Cu2O(SO4) [No. 12] / r²SCAN+rVV10 / maximum local magnetic moment 0.64 μB; vs measured: ordered moment 0.86 μB (monoclinic dolerophanite, for Cu, 1.5 K, neutron powder diffraction)
CaRhF7 [No. 2] / DFT-r2SCAN (remark: the magnetic order is undecided) / maximum local magnetic moment 0.95 μB / μ_0M_s 0.19 T / E(lowest non-FM order) − E(FM) 0.0 meV per magnetic atom
NASICON-type MnTi4(PO4)6 / r²SCAN+U (remark: the magnetic order is undecided) / maximum local magnetic moment 4.37 μB / μ_0M_s 0.13 T / E(lowest non-FM order) − E(FM) 0.0 meV per magnetic atom
Li3Cr5O8 [No. 6] / r²SCAN+U / maximum local magnetic moment 2.97 μB / μ_0M_s 0.23 T / E(lowest non-FM order) − E(FM) -59 meV per magnetic atom
HfMnCo2H [No. 71] / DFT-r2SCAN / maximum local magnetic moment 3.48 μB / μ_0M_s 1.20 T / magnitude of the spin polarisation P at the Fermi energy 83 % / E(lowest non-FM order) − E(FM) 88 meV per magnetic atom
HfMnAs2 [No. 156] / DFT-r2SCAN / maximum local magnetic moment 4.03 μB / μ_0M_s 0.00 T / magnitude of the spin polarisation P at the Fermi energy 0.0 % / E(lowest non-FM order) − E(FM) -107 meV per magnetic atom
Ba2Ti2Ta3O9 [No. 123] / DFT-r2SCAN (remark: the magnetic order is undecided) / maximum local magnetic moment 0.09 μB / μ_0M_s 0.02 T / magnitude of the spin polarisation P at the Fermi energy 8 % / E(lowest non-FM order) − E(FM) 0.0 meV per magnetic atom
Eu2OI2 [No. 164] / r²SCAN+rVV10 / maximum local magnetic moment 6.74 μB / μ_0M_s 1.13 T / magnitude of the spin polarisation P at the Fermi energy 100 % / E(lowest non-FM order) − E(FM) 0.0 meV per magnetic atom
BaMnZnAs2 [No. 119] / DFT-r2SCAN / maximum local magnetic moment 3.96 μB / μ_0M_s 0.00 T / E(lowest non-FM order) − E(FM) -200 meV per magnetic atom
K2V5O10 [No. 12] / r²SCAN+U / maximum local magnetic moment 1.44 μB / μ_0M_s 0.41 T / E(lowest non-FM order) − E(FM) 3 meV per magnetic atom
MgOsO4 [I41md] / DFT-r2SCAN / maximum local magnetic moment 0.67 μB / μ_0M_s 0.00 T / magnitude of the spin polarisation P at the Fermi energy 0.0 % / E(lowest non-FM order) − E(FM) -22.9 meV per magnetic atom
CrTh(PO4)2 [No. 2] / r²SCAN+U / maximum local magnetic moment 3.16 μB / μ_0M_s 0.00 T / E(lowest non-FM order) − E(FM) -1 meV per magnetic atom
Co3CuBe2Si2 [P-4m2] / DFT-r2SCAN / maximum local magnetic moment 0.83 μB / μ_0M_s 0.28 T / magnitude of the spin polarisation P at the Fermi energy 31 % / E(lowest non-FM order) − E(FM) 9 meV per magnetic atom
Lu3FeIr5 [No. 74] / DFT (LDA) / maximum local magnetic moment 1.94 μB / μ_0M_s 0.00 T / magnitude of the spin polarisation P at the Fermi energy 0.0 % / E(lowest non-FM order) − E(FM) -32 meV per magnetic atom
rhombohedral BiFeO3 [No. 161] / DFT-r2SCAN / maximum local magnetic moment 3.75 μB / μ_0M_s 0.00 T / E(lowest non-FM order) − E(FM) -280 meV per magnetic atom; vs measured: ordered moment 4.11 μB (rhombohedrally distorted perovskite, single crystal, for Fe); BiFeO3 (rhombohedral, R3c): saturation magnetisation 0.00616 T (film, weak ferromagnetism, from M-H loop)
La2Zr3SnSi3 [No. 4] / DFT-r2SCAN / maximum local magnetic moment 0.24 μB / μ_0M_s 0.04 T / magnitude of the spin polarisation P at the Fermi energy 4 % / E(lowest non-FM order) − E(FM) 5 meV per magnetic atom